D022 Pd3Nb (I4/mmm, #139) ((001) plane strained biaxially by +1.2%) was studied in SCAN, where its density of states within about 0.2 eV of the Fermi level equals 0.439 states/eV per atom, its mean Fermi velocity equals 4.752 10⁵ m/s, its energy relative to the unstrained cell equals 3.964 meV/atom and its mean in-plane stress, positive in tension equals 3.536 GPa. Within r2SCAN+rVV10, Tl2PuSnS4 (P2/m) is found to have a sizes of spin moments (with spin-orbit coupling, Pu) of 4.06 μB. Within PBEsol, Ag3CuBa2O4 (C2/m, #12) is found to have a mean electronic relative permittivity of 6.231 and a long-wavelength refractive index (mean over directions) of 2.496. Within r2SCAN, LaFr2F6 (P-62m, #189) is found to have a sizes of spin moments (with spin-orbit coupling, F) of 0.14 μB and a net spin moment (with spin-orbit coupling) of 0.97 μB per formula unit. Within r2SCAN+rVV10, Sr8As2P3 (Cmmm, #65) is found to have a volume of 31.6 Å³/atom. Within rVV10, nitrogen incorporated on the oxygen sublattice (N_O) in MoOCl4 (I4, #79) (site fraction 1/4) is found to have a net spin moment of the cell of 1 μB and a largest spin moment on one atom of 0.160 μB. Within r2SCAN, Ba2SrB2O6 (R-3m, #166) (at T = 300 K) is found to have a lattice thermal conductivity within one 100 nm grain (a) of 1.4 W/(m K), a lattice thermal conductivity within one 100 nm grain (b) of 1.4 W/(m K) and a lattice thermal conductivity within one 100 nm grain (c) of 1.1 W/(m K). Within HSE06, LaCuSi3 (I4mm) is found to have a formation energy of -0.41 eV/atom. ZnTiB2O6 (P21/c, #14) (at T = 300 K) was studied in r2SCAN, where its lattice thermal conductivity equals 3.4 W/(m K), its isotopically pure lattice thermal conductivity equals 3.5 W/(m K), its lattice thermal conductivity in 100 nm grains equals 2.8 W/(m K), its lattice thermal diffusivity equals 1.2 mm²/s, its isochoric heat capacity equals 2.78 MJ/(m³ K) and its heat capacity weighted anharmonic linewidth percent of frequency equals 3.2. Within r2SCAN+U, 6H-Ir2FeBa3O9 is found to have a sizes of spin moments (with spin-orbit coupling, Fe) of 3.93 μB, a sizes of spin moments (with spin-orbit coupling, Ir) of 0.62 μB and a net spin moment (with spin-orbit coupling) of 7.60 μB per formula unit. WFe2O5 (Cc, #9) (double counting: following, bands: pbesol, kelvin: 600, wavelength: 633) was studied in PBEsol+DMFT at 600 K with no U on the anions, where its gap of the paramagnet in DMFT's optics equals 1.2 eV, its reflectance at 633 nm by DMFT equals 20 %, its absorption coefficient at 633 nm by DMFT equals 4.3 per μm, its photon energy at which an insulator's absorption reaches 5 per μm by DMFT equals 2.0 eV and its solar absorptance of an insulator's 200 nm film by DMFT equals 50 %. C16H8Cl3Cu2N4S4Se4 (P-1, #2) was studied in r2SCAN+rVV10, where its colour CIELAB (L*) equals 50, its colour CIELAB (a*) equals 2, its colour CIELAB (b*) equals 11 and its colour CIELAB (C*) equals 11. Within r2SCAN+rVV10, cubic ZnSe is found to have a volume of 22.4 Å³/atom. As measured, ZnSe (F-43m) has a volume of 22.76 Å³/atom (diffraction). V3RhS6 (P-1, #2) was studied in r2SCAN, where its formation energy equals -1.04 eV/atom. GaNb4C2 (Cmcm, #63) was studied in r2SCAN, where its elastic constant (C11) equals 343 GPa, its elastic constant (C12) equals 178 GPa, its elastic constant (C13) equals 159 GPa, its elastic constant (C22) equals 299 GPa, its elastic constant (C23) equals 181 GPa and its elastic constant (C33) equals 341 GPa. tetragonal CaTiO3 (I4/mcm) (+1.5% shear strain between [100] and [001]) was studied in mBJ, where its calculated smallest direct gap equals 3.348 eV. When unstrained CaTiO3 (orthorhombic perovskite, Pnma) is measured, the smallest direct gap is 3.5 eV (Gamma-Gamma, approximate). Within r2SCAN+rVV10, AgIn3Se5 (P1) is found to have a mean Bader charge (Ag) of 0.29 e, a mean Bader charge (In) of 1.12 e and a mean Bader charge (Se) of -0.73 e. Within r2SCAN0, ThSrBr6 (R-3, #148) is found to have a volume of 37.8 Å³/atom. Within r2SCAN, RuBaTl2F8 (P2/m, #10) is found to have a field gradient Vzz (Ru) of 15.4 ×10²¹ V/m², a field gradient's asymmetry (Ru) of 0.25, a quadrupole coupling size (Ru) of 171 MHz and a highest NQR line (Ru) of 50.8 MHz. AlTaTi (P63/mmc, #194) was studied in r2SCAN, where its volume equals 16.6 Å³/atom. Within r2SCAN+rVV10, In2Se (Pnnm) is found to have a volume of 27.8 Å³/atom. CsPbInCl6 (P312) was studied in MACE-MPA-0 (machine-learned potential), where its formation energy equals -1.50 eV/atom. Within PBEsol, SnZnAg2Se3Te (Cm, #8) (remark: without LO-TO splitting) is found to have a highest zone-center phonon frequency of 216 cm-1. Within r2SCAN, AgYSe2 (P-421m, #113) is found to have a lowest optical phonon at the zone centre (negative if imaginary) of 36.75 cm⁻¹, a mean lattice thermal conductivity at 300 K of 1.587 W/(m K), a lattice thermal conductivity across the c axis at 300 K of 1.606 W/(m K), a lattice thermal conductivity along the c axis at 300 K of 1.550 W/(m K) and a mean lattice thermal conductivity at 300 K with a single isotope of each element of 1.594 W/(m K). Al2GaScN4 (P2/m, #10) was studied in PBEsol, where its bulk modulus equals 238 GPa. Within r2SCAN, CuThAsO (P4/nmm, #129) (remark: metallic, and in good metals electrons carry most of the heat) is found to have a bulk over shear modulus of 1.94, a longitudinal sound speed of 4.83 km/s, a transverse sound speed of 2.67 km/s, a mean sound speed of 2.98 km/s, a Debye temperature of 348 K and a minimum lattice thermal conductivity of 0.87 W/(m K). C9H6CoN6O2 (C2/m) was studied in r2SCAN+rVV10, where its hole mass (along b) equals 25 m_e and its hole mass (at 3° from c) equals 33 m_e. Y6MgAg5 (Immm) was studied in r2SCAN, where its absorption of a small sphere in water (400 to 700 nm) equals 29 μm²/μm³ and its absorption of a small sphere in water (700 to 1350 nm) equals 8.4 μm²/μm³. Within r2SCAN, ilmenite-type MgSnO3 (R-3) is found to have a density of 5.623 g/cm³, a mean distance to the nearest neighbour of 2.040 Å, a lattice constant a of 5.266 Å, a lattice constant c of 14.09 Å and a mean distance from Sn to its 6 nearest neighbours of 2.085 Å. As measured, MgSnO3 (R-3) has a = 5.25, c = 14.09 Å (ilmenite, X-ray diffraction). Within HSE06+D3(BJ), GaTeI (P-1, #2) is found to have a highest zone-centre vibration of the computed cell of 266.9 cm⁻¹. Within r2SCAN, Al2InPt8 (C2/m, #12) is found to have a mean Bader charge (Pt) of -0.69 e, a mean Bader charge (In) of 1.06 e and a mean Bader charge (Al) of 2.24 e. Cd2NaCsSb2 (P-3m1, #164) was studied in PET-MAD-S 1.6 (machine-learned potential) (remark: without LO-TO splitting), where its highest zone-center phonon frequency equals 174 cm-1.